composition & method & conventional cell volume [Å³] \\
\hline
Cs3ZnCl5 (I4/mcm, 36 atoms per cell, 292 K, diffraction) & experiment & 1238 \\
Ba2MgReO6 (double perovskite, Fm-3m, Z = 4) & experiment & 530.5 \\
CaAs2O6 (PbSb2O6 type, P-31m, Z = 1) & experiment & 102.6 \\
Sc6Te2Os (P-62m, Z = 1, diffraction) & experiment & 194.7 \\
HPbBrO (Pnma, Z = 4, Guinier powder X-ray diffraction) & experiment & 302.2 \\
PuP (NaCl type, Fm-3m, Z = 4) & experiment & 181.6 \\
ZrIr (Pm-3m, 2 atoms per cell, diffraction) & experiment & 36.53 \\
GdCu (Pm-3m, 2 atoms per cell, diffraction) & experiment & 42.95 \\
Ce3Ge6Pd20 (Fm-3m, 116 atoms per cell, diffraction) & experiment & 1928 \\
Cs2KEuCl6 (elpasolite (cubic K2NaAlF6 type), Fm-3m, Z = 4, powder X-ray diffraction) & experiment & 1397 \\
Pu5Si3 (tetragonal, I4/mcm, 32 atoms per cell) & experiment & 708.5 \\
BaZn13 (NaZn13 type, Fm-3c, 112 atoms per cell) & experiment & 1884 \\
MgSiP2 (I-42d, 16 atoms per cell) & experiment & 330.8 \\
Ge2Ni7Zn6 (filled Ni2Ti type, Fd-3m, 120 atoms per cell, X-ray diffraction) & experiment & 1509 \\
BiH16C4Br5N2 (Aea2, Z = 8, 90 K, diffraction) & experiment & 3230 \\
PbAl12O19 (magnetoplumbite, P63/mmc, Z = 2) & experiment & 590.5 \\